formula	symmetry	case	method	remark	result	expt.
monoclinic Y4N2Te2S	C2/m	-	r²SCAN	-	√⟨u_a²⟩ of Y at 298 K 0.083 Å; root-mean-square displacement of yttrium atoms along b at 298 K 0.076 Å; rms vibrational amplitude of yttrium in the c direction at 298 K 0.080 Å; √⟨u_a²⟩ of N at 298 K 0.090 Å; root-mean-square displacement of nitrogen atoms along b at 298 K 0.080 Å; rms vibrational amplitude of nitrogen in the c direction at 298 K 0.085 Å	-
trigonal CuIr2O6 (copper iridium oxide)	P321	(10-10) facet	RPBE	-	adsorption energy of atomic oxygen at the GGA-RPBE level 2.18 eV; RPBE adsorption energy of OH 0.48 eV; difference in adsorption energy (O minus OH) calculated with the RPBE functional 1.69 eV	-
monoclinic K2BaZn2Se4 (potassium barium zinc selenide)	C2/m	-	r²SCAN+rVV10	-	number of electrons in occupied 3p states per K atom 6.0; centre of gravity of the occupied K 3p states with respect to the top of the valence band -13.65 eV; number of electrons in occupied 5p states per Ba atom 6.0; centre of gravity of the occupied Ba 5p states with respect to the top of the valence band -12.27 eV; number of electrons in occupied 3d states per Zn atom 10; centre of gravity of the occupied Zn 3d states with respect to the top of the valence band -6.53 eV	-
tetragonal NaCmNb4O12	I4/mmm	-	r²SCAN	-	energy above the convex hull 62 meV/atom; E_coh per atom 6.54 eV per atom; density 5.71 g/cc; net magnetic moment 0.00 μB per formula unit; SOC-corrected formation energy -2.938 eV per atom	-
monoclinic AuAsO4	C2/c	C incorporated on the O sublattice (C_{O}), 8f lattice site located at 0.02, 0.23, 0.07	HSE06	-	(2+/0) CTL above the VBM 0.83 eV; (2+/0) CTL below the CBM 2.89 eV	-
monoclinic RbBiCr4O14 (rubidium bismuth chromium oxide)	P2_1/c	Cr self-interstitial (Cr_{i})	r²SCAN with HSE06 band edges	further charges may be stable	(5+/4+) CTL above the VBM 1.01 eV; (5+/4+) CTL below the CBM 2.42 eV; (4+/2+) CTL above the VBM 1.48 eV; (4+/2+) CTL below the CBM 1.94 eV; (2+/1+) CTL above the VBM 1.89 eV; (2+/1+) CTL below the CBM 1.53 eV	-
RbLiV2O6	C2/c	-	r²SCAN shifted to the HSE06 gap	-	refractive index n (λ → ∞) 1.85; ε∞ 3.42; n(589 nm) 1.90; zero-frequency electronic birefringence Δn(0) 0.116; optical anisotropy Δn (589 nm) 0.121; Abbe value 23	-
tetragonal La2PtNiN (lanthanum platinum nickel nitride)	P4/mmm	-	PET-OMat-S (machine-learned potential)	-	bulk modulus B0 105 GPa	-
orthorhombic Mg-Ni-Ga compound MgNiGa2	Cmcm	-	r²SCAN	-	absolute value of the nuclear quadrupole coupling constant of nickel 4.43 MHz; highest Ni NQR frequency 2.24 MHz; EFG Vzz (Ga) 5.36 ×10²¹ V/m²; asymmetry parameter of the electric field gradient at Ga 0.26; absolute value of the nuclear quadrupole coupling constant of gallium 22.2 MHz; highest Ga NQR frequency 11.2 MHz	-
monoclinic CaFeIrGe2 (calcium iron iridium germanide)	C2	-	HSE06	doubtful: it includes the strain energy of another functional's geometry	ΔHf -0.5 eV per atom	-
rhombohedral B4PAsSb2	R3m	-	PET-MAD-S 1.6 (machine-learned potential)	-	lowest zone-center optical phonon frequency (negative if imaginary) 79.88 1/cm	-
α-quartz SiO2	P3_221	Li–S defect pair (Li_{i}–S_{O})	HSE06	S_O–Li_i(+1) is lower with its parts further apart	binding energy (positive means attraction) for S_{O}^{×} + Li_{i}^{•} ⇌ (S_{O}–Li_{i})^{•} -0.51 eV	-
rhombohedral Ta-W-Nb compound Ta2W3Nb2	R-3m	-	PET-OMat-S (machine-learned potential)	-	elastic constant C44 59.70 GPa; polycrystalline Poisson's ratio ν (Hill average) 0.384; longitudinal sound speed in the polycrystalline material 4.440 km/s; speed of sound (shear waves, polycrystal) 1.929 km/s; Debye temperature ΘD from the average sound velocity 251.1 K	-
rhombohedral KZn2(BO3)Br2	R32	-	r²SCAN	-	dE_g/dP 61.4 meV/GPa; calculated derivative of the band gap with respect to ln V -1.80 eV; calculated derivative of the smallest direct gap with respect to ln V -1.81 eV; inverse volume compressibility 29.3 GPa	-
MgBi4O8	P-1	-1% biaxial strain in the (001) plane	r²SCAN	-	volume per atom 15 Å^3/atom	-
Zn2SeS	Pna21	(320) surface	r²SCAN	-	surface ionization potential 6.2 eV	-
AlN (aluminum nitride)	-	H–B defect pair (H_{i}–B_{Al})	PBE0	-	(1+/1-) CTL above the VBM 4.32 eV	-
Ti2Ni	Fd-3m	-	r²SCAN+rVV10	-	ΔHf -0.3 eV per atom	formation enthalpy -75.9 kJ/mol (solution calorimetry in liquid Al)
triclinic Mg2PbGePAs3	P1	-	PBEsol	-	lowest zone-center optical phonon frequency (negative if imaginary) 53.32 1/cm	-
orthorhombic Al4O2(BO4)(BO3)	Cmc2_1	-	r²SCAN	-	volume per atom 10 Å^3/atom	Al4O2(BO4)(BO3) (C2/m): volume 10.30 Å³/atom (293 K, diffraction)
orthorhombic Na2InPuF8 (sodium indium plutonium fluoride)	Pmmm	-	r²SCAN	-	electron DOS effective mass 6.3 m_0; Nc at room temperature 4e+20 per cm³; E(next same-spin CB) − E(lowest CB) 0.14 eV; opposite-spin CB edge relative to the overall CB minimum 0.15 eV; effective mass of a hole (m*h) 39 m_0; valence band DOS mass 18 m_0	-
monoclinic OsC3O3Cl2	C2/m	-	r²SCAN+rVV10	-	energy above the convex hull 29 meV/atom; E_coh per atom 5.64 eV per atom; density 3.58 g/cc; SOC-corrected formation energy -0.871 eV per atom	-
trigonal CsIrS2 (cesium iridium sulfide)	P-3m1	-	PET-MAD-S 1.6 (machine-learned potential)	-	elastic constant C44 28.94 GPa; polycrystalline Poisson's ratio ν (Hill average) 0.280; longitudinal sound speed in the polycrystalline material 4.099 km/s; speed of sound (shear waves, polycrystal) 2.264 km/s; Debye temperature ΘD from the average sound velocity 265.2 K	-
PdTeO3	C2/m	-	HSE06	-	calculated minimum direct energy gap 1.76 eV; calculated band gap including spin-orbit coupling 1.76 eV; calculated spin-orbit-corrected direct band-gap energy 1.76 eV	-